| Crystal | Space group | Method | Remark | Pugh's ratio B/G | Speed of longitudinal sound waves [km/s] | Shear wave velocity [km/s] | Debye sound velocity vD [km/s] | Debye temperature [K] | κph,min [W/(m K)] | observed |
|---|---|---|---|---|---|---|---|---|---|---|
| Hf3Zr2P2 | C2/m | r²SCAN | metallic, and in good metals electrons carry most of the heat | 2.68 | 4.41 | 2.20 | 2.47 | 275 | 0.68 | - |
| YAuGe | P-62m | r²SCAN | metallic, and in good metals electrons carry most of the heat | 1.96 | 4.19 | 2.31 | 2.57 | 280 | 0.66 | YAuGe (P63mc): Debye temperature = 289 K (calorimetric, T^3 term of the low-temperature specific heat) |
| HfPt5Si | P4/mmm | r²SCAN | metallic, and in good metals electrons carry most of the heat | 2.60 | 4.54 | 2.29 | 2.57 | 304 | 0.81 | - |
| CaCoP4O12 | C2/c | r²SCAN+U | - | 1.74 | 5.63 | 3.22 | 3.57 | 454 | 1.2 | - |
| CsNbB2O6 | Pmn21 | r²SCAN | - | 2.08 | 4.92 | 2.66 | 2.97 | 361 | 0.95 | - |
| AlSbO4 (aluminium antimonate) | I41md | r²SCAN | - | 1.70 | 8.30 | 4.77 | 5.29 | 727 | 2.1 | - |
| Sc8SbAs3Te4 | R-3m | r²SCAN | metallic, and in good metals electrons carry most of the heat | 1.55 | 5.10 | 3.01 | 3.33 | 346 | 0.75 | - |
| PdAuZn4 | C2/m | r²SCAN | metallic, and in good metals electrons carry most of the heat | 4.91 | 3.89 | 1.56 | 1.76 | 215 | 0.65 | - |
| PdCr6S8 | R-3 | r²SCAN | - | 1.85 | 4.65 | 2.61 | 2.90 | 330 | 0.80 | - |
| Y2CuTiS5 | Cmc21 | r²SCAN | - | 1.92 | 5.88 | 3.26 | 3.63 | 407 | 0.98 | - |
| ordered ZnTe0.2Se0.8 | I-4m2 | r²SCAN | - | 2.13 | 4.32 | 2.32 | 2.59 | 268 | 0.60 | - |
| TlCl (thallium monochloride) | Pm-3m | r²SCAN+rVV10 | - | 2.40 | 2.61 | 1.35 | 1.51 | 149 | 0.33 | longitudinal speed of sound = 2.26 km/s (298 K), transverse speed of sound = 1.147 km/s (CsCl type, 300 K, Hill average from single-crystal constants, ultrasonic pulse), Debye temperature = 125 K (from elastic constants) |
| Sr2Zn3(PO4)2(TeO3)2 | P21/c | r²SCAN | - | 2.03 | 4.94 | 2.69 | 3.00 | 374 | 1.0 | - |
| CaScFe2Si2C | Cm | r²SCAN | metallic, and in good metals electrons carry most of the heat | 1.30 | 6.76 | 4.17 | 4.60 | 557 | 1.4 | - |
| TaCoIrAl | F-43m | r²SCAN | - | 2.32 | 5.28 | 2.76 | 3.09 | 379 | 1.0 | - |
| EuPtSb | Pnma | r²SCAN | metallic, and in good metals electrons carry most of the heat | 2.10 | 3.66 | 1.98 | 2.21 | 230 | 0.52 | - |